At the PBEsol level, cinnabar-type HgSe shows a S at 298.15 K of 99.76 J/(mol K). Experiment gives HgSe (F-43m) a standard entropy of 100.9 J/(mol K) (298 K).
At the r²SCAN level, ordered Mg0.5Hg0.5O (space group #166) shows a S at 298.15 K of 45.26 J/(mol K).
According to r²SCAN, SrO (space group #194) (started as P63/mmc) has a S at 298.15 K of 53.38 J/(mol K). Experimentally, SrO (Fm-3m) has a standard entropy of 54.4 J/(mol K) (298.15 K, evaluated compilation).
At the PET-OMAD-S (machine-learned potential) level, AuCoO2 (space group R-3m) shows a S at 298.15 K of 76.60 J/(mol K).
At the PBEsol level, ZrNiSi4 (space group R-3m) shows a S at 298.15 K of 136.86 J/(mol K).
At the r²SCAN level, RhB (space group #187) shows a S at 298.15 K of 40.46 J/(mol K).
According to PBEsol, 4H-SiC (at 2.5 GPa) has a S at 298.15 K of 16.988 J/(mol K). Experiment gives SiC (phase not stated) at ambient pressure a standard entropy of 3.97 cal/(mol K) (298 K).
At the PBEsol level, TeO3 (space group R-3c) (at 2 GPa) shows a S at 298.15 K of 65.24 J/(mol K). Experiment gives TeO3 (R-3c) at ambient pressure a standard entropy of 63.48 J/(mol K) (298 K).
According to PBEsol, Be3N2 (space group P63/mmc) has a S at 298.15 K of 40.365 J/(mol K). In experiments on Be3N2 (Ia-3), the standard entropy is 8.157 cal/(mol K) (298.15 K).
According to PBEsol, WRh (space group #123) has a S at 298.15 K of 66.54 J/(mol K).
According to r²SCAN, Hf2O (space group P-3m1) has a S at 298.15 K of 90.45 J/(mol K).
According to PBEsol, 3R β-CuCNS (space group R3m) has a S at 298.15 K of 101.64 J/(mol K).